DFT results

Formula  Space group  System  Functional  Theoretical band-gap energy [eV]  observed
Pt<sub>8</sub>Ge  I4/mmm  -  SCAN+rVV10  0.00  -
Hg<sub>3</sub>CrO<sub>2</sub>F<sub>6</sub>  R-3m  -  HSE06 hybrid DFT  1.14  -
Sb5Se  Imm2  -  r2SCAN+rVV10  0.00  -
CuIn<sub>5</sub>S<sub>8</sub> thiospinel  -  -  r2SCAN meta-GGA  0.38  CuIn5S8 (alloy, Fd-3m): band gap 1.28 eV (300 K, photoresponse edge of a surface barrier)
LaAgZnIn  F-43m  -  r2SCAN meta-GGA  0.00  -
CsRbH<sub>2</sub>Cl<sub>4</sub>  I422  -  evGW0@r2SCAN  8.56  -
GaCrAsO<sub>6</sub>  P4<sub>2</sub>nm  -  HSE06 hybrid DFT  1.90  -
CsNbOCl4  C2  -  HSE06 hybrid DFT  3.72  -
TlYGeBr6  P312  -  HSE06 hybrid DFT  3.91  -
InAl<sub>3</sub>As<sub>4</sub>  I-42m  on the lattice of InAl3P4  TASK  2.33  -
γ-SrRh<sub>2</sub>As<sub>2</sub>  -  -  r2SCAN meta-GGA  0.00  -
AgScTeSe  P3m1  -  r2SCAN+rVV10  0.48  -
C<sub>7</sub>H<sub>4</sub>FO<sub>5</sub>PZn<sub>2</sub>  P2<sub>1</sub>/c  -  r2SCAN+rVV10  3.91  -
monoclinic C7H5AgN2  P21/c  -  HSE06 hybrid DFT  4.00  -
LaBiOTe2  P4/nmm  -  optB86b-vdW  0.53  -
Zr<sub>7</sub>VNi<sub>8</sub>As<sub>8</sub>  Pm  -  r2SCAN meta-GGA  0.00  -
TiVGeSi<sub>3</sub>  C2  -  DFT-LDA  0.00  -
CaInGaF<sub>6</sub>  P312  -  HSE06 hybrid DFT  4.84  -
W<sub>3</sub>Se<sub>3</sub>S<sub>2</sub>Te  Cm  +6.75% shear strain between [100] and [010]  r2SCANh  1.45  -
Ba<sub>3</sub>GeS<sub>5</sub>  I4/mcm  -  HSE06 hybrid DFT  2.74  Ba3GeS5 (orthorhombic, Pnma): band gap 3.0 eV (single crystal)
MgHf<sub>4</sub>In<sub>5</sub> (101)  P4/mmm  6.1 Å film  HISS  0.00  -
LiTl2CuSe4  I-4  -  r2SCAN+rVV10  0.00  -
LiNpSb2O8  Cmmm  -  HSE06 hybrid DFT  2.86  -
InGeS3  P-31m  -  DD-RSH-CAM  2.22  -